TiVSeTe3 (P3m1, No. 156) by r²SCAN → total magnetic moment per atom 0.17 μB/atom
Ti2Ta2NbC5 (R3m, No. 160) by r²SCAN → N_3d(EF) of Ti in states/(eV·Ti atom) 0.32, N_5d(EF) of Ta in states/(eV·Ta atom) 0.43, N_4d(EF) of Nb in states/(eV·Nb atom) 0.54, N_2p(EF) of C in states/(eV·C atom) 0.15
AgScTe2 (P-3m1, No. 164) by r2SCAN+rVV10, at 300 K with vibrations → r2SCAN volume at 300 K including vibrational effects 26.46 Å³/atom
face-centered cubic Pt, under uniaxial strain of +2% in the [001] direction by MEAM (force field) → atomic volume 15.1 Å³/atom; vs expt.: unstrained Pt (Fm-3m): volume = 15.08 Å³/atom (diffraction)
AuTeI (P2_1/c, No. 14) by r2SCAN+rVV10 → energy above the hull (EAH) 0.0 meV per atom, cohesive energy Ec 2.72 eV per atom, density 7.62 g cm⁻³, formation energy per atom including spin-orbit coupling -0.119 eV per atom
MnCoGe (P63/mmc) by PBEsol+DMFT → largest long-lived d-shell local moment in the paramagnetic state 2.752 μ_B, largest instantaneous d-shell magnetic moment 3.095 μ_B
Sr2RhAg (P4/mmm, No. 123) by TM → average Fermi velocity 4.828 10⁵ m/s
TlSb4F13 (I-4, No. 82) by r²SCAN (remark: signs depend on the cell's orientation) → piezoelectric polarisation per unit strain, e14 -0.14 C/m2, piezoelectric polarisation per unit strain, e15 -0.45 C/m2, piezoelectric polarisation per unit strain, e31 -0.93 C/m2, piezoelectric polarisation per unit strain, e36 0.61 C/m2